Computed values

Ni4PdSe8 in C2/m, no. 12 by r²SCAN -> distance to the convex hull 26 meV per atom, cohesion energy 3.62 eV/atom, density of states at the Fermi energy 0.51 per eV per atom, band value of the electronic specific heat coefficient 15.5 mJ/(mol K²), mass density 6.59 g/cc
Zn2Sn3O8 in C2/m, no. 12 by r2SCAN, quasi-harmonic to first order, at constant pressure, with the electrons' part, if any -> Cp(300 K) from r2SCAN 248 J/(mol K)
SrAl2Te4 in P4/nbm, no. 125 by r2SCAN+rVV10 -> isochoric heat capacity CV at T = 50 K 78.4 J/(mol K), isochoric heat capacity CV at T = 100 K 121.1 J/(mol K), isochoric heat capacity CV at T = 200 K 154.0 J/(mol K), isochoric heat capacity CV at T = 298 K 164.5 J/(mol K), isochoric heat capacity CV at T = 600 K 172.2 J/(mol K), isochoric heat capacity CV at T = 1000 K 173.6 J/(mol K)
BiSc6S4 in Cmcm, no. 63 by r²SCAN -> distance to the convex hull 17 meV per atom, cohesion energy 5.19 eV/atom, density of states at the Fermi energy 0.52 per eV per atom, band value of the electronic specific heat coefficient 13.4 mJ/(mol K²), mass density 4.65 g/cc, DFT+SOC formation energy -1.700 eV/atom
Nb3CrRu2 in P4/mmm by r²SCAN -> distance to the convex hull 58 meV per atom, cohesion energy 6.08 eV/atom, density of states at the Fermi energy 0.55 per eV per atom, band value of the electronic specific heat coefficient 7.86 mJ/(mol K²), mass density 9.58 g/cc
rock-salt YS in Fm-3m by PET-OMAD-S (machine-learned potential) -> direction-averaged CLTE at room temperature 11.74 ppm/K, thermodynamic Grüneisen parameter γth at room temperature 1.820, Cp (300 K) 46.44 J/(mol K), entropy at 298.15 K 58.64 J/(mol K)
C8H4K2O4 in P2_1/c, no. 14 by r2SCAN+rVV10 -> S_vib(50 K) 29 J/(mol K), S_vib(100 K) 83 J/(mol K), S_vib(200 K) 178 J/(mol K), S_vib(298 K) 254 J/(mol K), S_vib(600 K) 439 J/(mol K), S_vib(1000 K) 616 J/(mol K)
NiCu in P-3m1, no. 164 by r²SCAN -> distance to the convex hull 44 meV per atom, cohesion energy 4.23 eV/atom, density of states at the Fermi energy 0.88 per eV per atom, band value of the electronic specific heat coefficient 4.16 mJ/(mol K²), mass density 9.25 g/cc
NbAuAl in P6_3/mmc, no. 194 by r²SCAN -> distance to the convex hull 80 meV per atom, cohesion energy 4.81 eV/atom, density of states at the Fermi energy 0.50 per eV per atom, band value of the electronic specific heat coefficient 3.54 mJ/(mol K²), mass density 10.5 g/cc, DFT+SOC formation energy -0.356 eV/atom
ordered Mg3In0.8Ga0.2 in P4/mmm, no. 123 by r²SCAN -> distance to the convex hull 12 meV per atom, cohesion energy 2.01 eV/atom, density of states at the Fermi energy 0.40 per eV per atom, band value of the electronic specific heat coefficient 3.76 mJ/(mol K²), mass density 3.40 g/cc
Pr7C3I10 in P-1 by r2SCAN+rVV10 (remark: 4f levels left out) -> distance to the convex hull 0.0 meV per atom, density of states at the Fermi energy 0.21 per eV per atom, band value of the electronic specific heat coefficient 10.0 mJ/(mol K²), mass density 5.62 g/cc, DFT+SOC formation energy -1.362 eV/atom
CrZrS2Br2 in Pmm2, no. 25 by r2SCAN+rVV10 -> distance to the convex hull 45 meV per atom, cohesion energy 4.53 eV/atom, density of states at the Fermi energy 0.30 per eV per atom, band value of the electronic specific heat coefficient 4.26 mJ/(mol K²), mass density 4.35 g/cc
CaLa2PtAl3Ge2 in Amm2, no. 38 by r²SCAN -> distance to the convex hull 55 meV per atom, cohesion energy 4.67 eV/atom, density of states at the Fermi energy 0.45 per eV per atom, band value of the electronic specific heat coefficient 9.63 mJ/(mol K²), mass density 6.21 g/cc, DFT+SOC formation energy -0.869 eV/atom
Zn3MnSe4 in I-42m by r²SCAN -> S_vib(50 K) 38.4 J/(mol K), S_vib(100 K) 108.0 J/(mol K), S_vib(200 K) 217.6 J/(mol K), S_vib(298 K) 292.0 J/(mol K), S_vib(600 K) 427.2 J/(mol K), S_vib(1000 K) 528.0 J/(mol K)
VWAsP in Pmn2_1, no. 31 by PBEsol+DMFT -> γ 7.028 mJ/(mol K²)
Bi4In2S9 in P-3c1 by r2SCAN+rVV10 -> volume V at room temperature 25.74 Å^3/atom, crystal density (300 K) 5.82 g/cc, static bulk modulus 73 GPa, 0 K bulk modulus 72 GPa, 300 K bulk modulus 70 GPa, isobaric heat capacity at room temperature 358 J/(mol K)
RuAl2 in Cmcm, no. 63 by PET-OMAD-S (machine-learned potential) -> frequency of the lowest Γ-point optical mode (negative values denote imaginary frequencies) 106.5 cm⁻¹, direction-averaged CLTE at room temperature 9.283 ppm/K, thermodynamic Grüneisen parameter γth at room temperature 1.734, Cp (300 K) 66.03 J/(mol K), entropy at 298.15 K 69.09 J/(mol K); vs experiment: RuAl2 (orthorhombic TiSi2 type, Fddd): heat capacity 62.01 J/(mol K) (ceramic, 300 K, laser flash)
Ti2CrRh in P4/mmm, no. 123 by r²SCAN -> distance to the convex hull 65 meV per atom, cohesion energy 5.01 eV/atom, density of states at the Fermi energy 0.56 per eV per atom, band value of the electronic specific heat coefficient 5.32 mJ/(mol K²), mass density 7.22 g/cc
Fe6ScAlN in P4/mmm, no. 123, 2 + 2 superlattice by PBEsol+DMFT -> γ 145.62 mJ/(mol K²)
Ti2Pt9Ge in P4/mmm, no. 123 by r²SCAN -> distance to the convex hull 44 meV per atom, cohesion energy 6.06 eV/atom, density of states at the Fermi energy 0.30 per eV per atom, band value of the electronic specific heat coefficient 8.4 mJ/(mol K²), mass density 17.6 g/cc, DFT+SOC formation energy -0.669 eV/atom
Sc3AlB in Pm-3m, no. 221 by r2SCAN, harmonic -> r2SCAN ratio of the top to the bottom of the first phonon gap (1 if gapless) 1.07, vibrational zero-point energy at the r²SCAN level 43.6 meV per atom, harmonic vibrational entropy at 298 K from r2SCAN 138.0 J/(mol K)
TaCr4Ga in F-43m, no. 216 by r²SCAN -> distance to the convex hull 279 meV per atom, cohesion energy 3.96 eV/atom, density of states at the Fermi energy 0.39 per eV per atom, band value of the electronic specific heat coefficient 5.58 mJ/(mol K²), mass density 9.74 g/cc, DFT+SOC formation energy 0.159 eV/atom
Mn2PdZn9 in C2/m, no. 12 by r²SCAN -> distance to the convex hull 49 meV per atom, cohesion energy 2.13 eV/atom, density of states at the Fermi energy 0.37 per eV per atom, band value of the electronic specific heat coefficient 10.6 mJ/(mol K²), mass density 7.93 g/cc
ZrTi3CrMn3Fe4 in Cm, no. 8 by PBEsol+DMFT at 600 K with a fixed double counting -> percentage of magnetic-ion-derived states at the poorer edge of the DMFT gap Eg, reported as 0 if Eg is zero or set by a wide band 0.00 %, electronic heat capacity coefficient by DMFT 130 mJ/(mol K²)